Crystal  Symmetry  lab value  Theory  Remark  Result
Na$_2$MnP$_2$O$_7$  P$\bar{1}$  -  r2SCAN+U  -  T$_N$ 5.4 K; mean-field transition temperature T$_{MF}$ 11 K; Weiss constant θ -4.5 K; spin-wave bandwidth 1.6 meV; spin-wave velocity along the fastest direction 0.59 km s⁻¹; minimum magnon velocity v$_{min}$ 0.11 km s⁻¹
TaNbFe  Ima2  -  DFT-r2SCAN  -  T$_N$ 603 K; mean-field transition temperature T$_{MF}$ 813 K; spin-wave bandwidth 478 meV; spin-wave velocity along the fastest direction 83 km s⁻¹
ZrVSn  I4/mmm  -  DFT-r2SCAN  The state that began with all its spins parallel has lost its moments, and lies 192 meV per spin above this order in r2SCAN, which is far less than parallel spins do in the model. So its spins don't follow the model, and none of these values can be relied on  T$_N$ 745 K; mean-field transition temperature T$_{MF}$ 1440 K; Weiss constant θ -1950 K; spin-wave bandwidth 437 meV; spin-wave velocity along the fastest direction 130 km s⁻¹
AlTaW2O8  P2/c  -  DFT-r2SCAN  -  T$_N$ 155 K; mean-field transition temperature T$_{MF}$ 841 K; Weiss constant θ -1040 K; spin-wave bandwidth 280 meV; spin-wave velocity along the fastest direction 120 km s⁻¹; minimum magnon velocity v$_{min}$ 23 km s⁻¹
K$_2$RuTe$_3$O$_{12}$  R$\bar{3}$m  -  DFT-r2SCAN  -  T$_N$ 46 K; mean-field transition temperature T$_{MF}$ 66 K; Weiss constant θ -75 K; spin-wave bandwidth 18 meV; spin-wave velocity along the fastest direction 16 km s⁻¹; minimum magnon velocity v$_{min}$ 7.3 km s⁻¹
ZnMn$_2$O$_4$  I4$_1$/a  ZnMn2O4 (I41/amd): Néel temperature = 64.5 K (for two-dimensional order, by neutron diffraction, on a single crystal); ZnMn2O4 (hausmannite type, tetragonal, I41/amd): Curie-Weiss temperature = -500 K  r2SCAN+U  -  T$_N$ 92 K; mean-field transition temperature T$_{MF}$ 129 K; Weiss constant θ -61 K; spin-wave bandwidth 20 meV; spin-wave velocity along the fastest direction 4.8 km s⁻¹
FeSc(AsO$_4$)$_2$  I$\bar{4}$m2  -  r2SCAN+U  -  T$_N$ 42 K; mean-field transition temperature T$_{MF}$ 77 K; Weiss constant θ -72 K; spin-wave bandwidth 8.1 meV; spin-wave velocity along the fastest direction 5.5 km s⁻¹; minimum magnon velocity v$_{min}$ 0.94 km s⁻¹
BaFeCoAs$_2$  I$\bar{4}$m2  -  DFT-r2SCAN  -  T$_N$ 564 K; mean-field transition temperature T$_{MF}$ 942 K; Weiss constant θ -518 K; spin-wave bandwidth 231 meV; spin-wave velocity along the fastest direction 85 km s⁻¹; minimum magnon velocity v$_{min}$ 36 km s⁻¹
LiBa3Ru2O9  Cmcm  -  DFT-r2SCAN  -  T$_N$ 195 K; mean-field transition temperature T$_{MF}$ 323 K; spin-wave bandwidth 105 meV; minimum magnon velocity v$_{min}$ 13 km s⁻¹
Fr2OsBrClF4  Fmm2  -  DFT-r2SCAN  -  T$_N$ 3.3 K; mean-field transition temperature T$_{MF}$ 5.4 K; Weiss constant θ -6.8 K; spin-wave bandwidth 1.5 meV; spin-wave velocity along the fastest direction 1.1 km s⁻¹; minimum magnon velocity v$_{min}$ 0.31 km s⁻¹
RuAg2Cl6  P-1, No. 2  -  r2SCAN+rVV10  -  T$_N$ 39 K; mean-field transition temperature T$_{MF}$ 61 K; Weiss constant θ -45 K; spin-wave bandwidth 19 meV; spin-wave velocity along the fastest direction 12 km s⁻¹; minimum magnon velocity v$_{min}$ 5.0 km s⁻¹
Mg2ZnMnO4  I-42m  -  r2SCAN+U  -  T$_N$ 4.4 K; mean-field transition temperature T$_{MF}$ 10 K; Weiss constant θ -17 K; spin-wave bandwidth 1.2 meV; spin-wave velocity along the fastest direction 0.57 km s⁻¹; minimum magnon velocity v$_{min}$ 0.11 km s⁻¹
YMnTeO$_6$  C2/c  -  r2SCAN+U  -  T$_N$ 3.7 K; mean-field transition temperature T$_{MF}$ 7.1 K; Weiss constant θ 1.4 K
Co3Al4  R-3m  -  DFT-r2SCAN  -  T$_N$ 55 K; mean-field transition temperature T$_{MF}$ 81 K; Weiss constant θ 79 K; spin-wave bandwidth 103 meV
Sr$_3$InCrO$_6$  R$\bar{3}$c  -  r2SCAN+U  -  T$_N$ 6.5 K; mean-field transition temperature T$_{MF}$ 19 K; Weiss constant θ -21 K; spin-wave bandwidth 3.3 meV; spin-wave velocity along the fastest direction 2.7 km s⁻¹; minimum magnon velocity v$_{min}$ 0.52 km s⁻¹
Cr6GaAl  Pm-3  -  DFT-r2SCAN  The state that began with all its spins parallel has lost its moments, and lies 179 meV per spin above this order in r2SCAN, which is far less than parallel spins do in the model. So its spins don't follow the model, and none of these values can be relied on  T$_N$ 923 K; mean-field transition temperature T$_{MF}$ 2090 K; Weiss constant θ -3560 K; spin-wave bandwidth 530 meV; spin-wave velocity along the fastest direction 130 km s⁻¹